DFT results

Task: estimate the r2SCAN+U result for Mn-cordierite (Mn2Al4Si5O18) (at 300 K).
Answer: lattice thermal conductivity 5.1 W/(m K), isotopically pure lattice thermal conductivity 5.1 W/(m K), lattice thermal conductivity in 100 nm grains 3.4 W/(m K), lattice thermal diffusivity 2.7 mm²/s, isochoric heat capacity 1.91 MJ/(m³ K) and heat capacity weighted anharmonic linewidth percent of frequency 1.6

Task: estimate the HSE06+SOC result for mobile electrons in PtAlTaO6 in P42nm, no. 102.
Answer: Seebeck coefficient at 900 K (doping 1e+18 per cm³) -650 μV/K, Seebeck coefficient at 900 K (doping 1e+19 per cm³) -454 μV/K, Seebeck coefficient at 900 K (doping 1e+20 per cm³) -275 μV/K and Seebeck coefficient at 900 K (doping 1e+21 per cm³) -153 μV/K

Task: estimate the r2SCAN+rVV10 result for In19Sn13.1Ge4.4O63.5 glass (remark: a learned potential made the glass).
Answer: harmonic heat capacity (100 K) 0.163 J/(g K), harmonic heat capacity (150 K) 0.239 J/(g K), harmonic heat capacity (200 K) 0.299 J/(g K), harmonic heat capacity (250 K) 0.343 J/(g K), harmonic heat capacity (300 K) 0.376 J/(g K) and harmonic heat capacity (400 K) 0.417 J/(g K)

Q: What does r2SCAN give for IrPdAl2 in P4/mmm, no. 123?
A: The interband ε2 (0.5 eV) is 36, the interband ε2 (0.75 eV) is 26, the interband ε2 (1 eV) is 11, the interband ε2 (1.25 eV) is 10, the interband ε2 (1.5 eV) is 10 and the interband ε2 (2 eV) is 13.

Q: What does HSE06+SOC give for free holes in BaAu2Se2 in I41/amd, no. 141?
A: The Seebeck coefficient at 300 K (doping 1e+18 per cm³) is 552 μV/K, the Seebeck coefficient at 300 K (doping 1e+19 per cm³) is 356 μV/K, the Seebeck coefficient at 300 K (doping 1e+20 per cm³) is 174 μV/K and the Seebeck coefficient at 300 K (doping 1e+21 per cm³) is 47 μV/K.

Q: What does r2SCAN+rVV10 with HSE06 band edges give for WS2 on MgPSe3 (remark: this method failed a lab check: barrier for holes)?
A: The hole barrier from the lower sheet into the upper is -0.753 eV.

Q: What does r2SCAN give for Ni2TiSi in P63/mmc, no. 194?
A: The elongation of the equilibrium shape is 1, the flatness of the equilibrium shape is 1.09, the share of the equilibrium shape on its main form of face is 33 %, the mean surface energy of the equilibrium shape is 2.452 J/m², the formation energy of a 5 nm particle is -0.467 eV per atom and the sphericity of the equilibrium shape is 0.96.

Q: What does r2SCAN give for Sr2CoNbO6 in Fm-3m (remark: doubtful)?
A: The mean electron mass is 0.50 electron masses.

Q: What does r2SCAN+rVV10 give for InBrF in C2/m, no. 12?
A: The hole mass (at 2° from [101]) is 0.53 m_e, the hole mass (at 7° from [10−1]) is 3.2 m_e and the hole mass (along b) is 5.6 m_e.

Task: estimate the r2SCAN with HSE06 band edges result for V_Al in ordered AlSb0.125As0.875 in F-43m, no. 216 (site 16e at 0.13 0.13 0.13, in the growth that favours it most) (remark: further charges may be stable).
Answer: formation energy with Fermi level at valence band top (charge +3) 1.67 eV, formation energy with Fermi level at valence band top (charge +2) 2.01 eV, formation energy with Fermi level at valence band top (charge +1) 2.32 eV, formation energy with Fermi level at valence band top (charge 0) 3.35 eV, formation energy with Fermi level at valence band top (charge -1) 3.81 eV and formation energy with Fermi level at valence band top (charge -2) 4.85 eV

Q: What does r2SCAN give for Fe2Al in I41/amd, no. 141?
A: The states at the Fermi level per eV per atom of its element (Fe 3d) is 0.50 and the states at the Fermi level per eV per atom of its element (Al 3p) is 0.27.

Task: estimate the PBEsol result for TiSe in P63/mmc (+1% uniaxial strain along [0001]).
Answer: volume 16.6 Å³ per atom
Experimentally, unstrained TiSe (P63/mmc) has a volume of 17.06 Å³/atom (diffraction).

Task: estimate the HSE06 result for Sr2YS3 in P-3m1, no. 164 (on the lattice of Ca2YS3).
Answer: calculated band gap 0.00 eV

Q: What does r2SCAN+U give for SrZnV(PO4)2 in P-1, no. 2?
A: The elastic constant (C44) is 56.5 GPa, the elastic constant (C55) is 43.9 GPa, the elastic constant (C66) is 48.4 GPa, the elastic constant (C14) is 16.7 GPa, the elastic constant (C15) is 17.5 GPa and the elastic constant (C16) is 7.8 GPa.

Task: estimate the r2SCAN+U result for Ba4CoRe2O12 in R-3m, no. 166.
Answer: field gradient Vzz (Co) 9.56 ×10²¹ V/m², field gradient's asymmetry (Co) 0.00, quadrupole coupling size (Co) 97.1 MHz, highest NQR line (Co) 20.8 MHz, field gradient Vzz (Re) 3.97 ×10²¹ V/m² and field gradient's asymmetry (Re) 0.00

Q: What does r2SCAN give for CaZrIr2 in P4/mmm (remark: without LO-TO splitting)?
A: The top optical phonon is 257 cm⁻¹.